Simulation summary

indium(I) iodide (InI) (space group Cmcm), holes by HSE06+SOC => S at carrier concentration 1e+18 cm⁻³ and T = 900 K 581 μV K⁻¹, S at carrier concentration 1e+19 cm⁻³ and T = 900 K 385 μV K⁻¹, S at carrier concentration 1e+20 cm⁻³ and T = 900 K 202 μV K⁻¹, S at carrier concentration 1e+21 cm⁻³ and T = 900 K 71 μV K⁻¹
BaSi2O5 (space group Pnma), Ba 3d core level, reference: barium, in space group 229 by r²SCAN => E_B referred to the valence-band maximum (VBM) 778.08 eV, core-level shift -2.42 eV, initial-state shift -4.94 eV, relaxation contribution to the binding energy shift 2.52 eV
RePbF₆ (space group R3̄m) by AM05 (remark: doubtful: it includes the strain energy of another functional's geometry) => formation energy from the elements -2.02 eV per atom
SnGa₂InS₆ (space group C2/c) by r²SCAN => S 3p partial density of states at the Fermi level per eV per S atom 0.19
KBS₂O₈ (space group P4/ncc) by r²SCAN => electron–LO-phonon coupling constant α_e 2.98, electron polaron binding energy 180 meV, polaron effective mass m*_p (electron) 1.1 mₑ, Fröhlich polaron coupling constant for holes 9.38, average longitudinal optical (LO) phonon energy 58 meV
InZrSc₂N (space group P4/mmm) by r²SCAN => compression modulus 125 GPa
Cu₂MgSi₂(103) slab (space group I4/mmm) by GGA-PBEsol => surface formation energy 1.21 J/m2
gold(I) bromide (AuBr) (space group Cmcm), ISPIN = 1 by r2SCAN+rVV10 => V/N 27.5 Å^3/atom [observed: AuBr (I41/amd): volume 27.85 Å³/atom (diffraction)]
SnTiO₄ (space group Cmmm) by mBEEF => V/N 11.3 Å^3/atom
Bi13O20 (space group I23) by r²SCAN => mean on-site interatomic force constant (IFC) for Bi 222 N/m, mean on-site interatomic force constant (IFC) for O 135 N/m
bromellite (beryllium oxide), Vac(O)–F(O) center by PBE0 => (+3/+1) thermodynamic transition level above the valence band edge 3.84 eV, (+1/0) thermodynamic transition level above the valence band edge 7.50 eV, (0/-1) thermodynamic transition level above the valence band edge 7.71 eV
CaMgGe (space group Pnma), interstitial Ge, in the growth that favours it most by r2SCAN with HSE06 band edges (remark: further charges may be stable) => E_f(q = +2, E_F = E_VBM) 3.03 eV, E_f(q = +1, E_F = E_VBM) 2.65 eV, E_f(q = 0, E_F = E_VBM) 2.54 eV
Sn₂RbCsO₃ (space group R3̄m) by QSGW => calculated direct band gap 2.890 eV
orthorhombic NiSi(001) on top of cubic Nb₃Ge(100) by r2SCAN+rVV10 => work of separation per unit area 4.20 J/m2, minimum interfacial distance 2.46 Å, work function of NiSi minus that of Nb₃Ge 0.84 eV
ordered Mg₂Si₀.₅Ge₀.₅O₄ (space group F4̄3m) by HSE06 => calculated E_g 5.94 eV
Mo2CoNi (space group P4/mmm), neutral Co-on-Mo antisite, 32-atom cell by r²SCAN => average displacement of first-nearest-neighbor atoms away from the defect site -0.037 Å, displacement d_max of the most displaced host atom 0.061 Å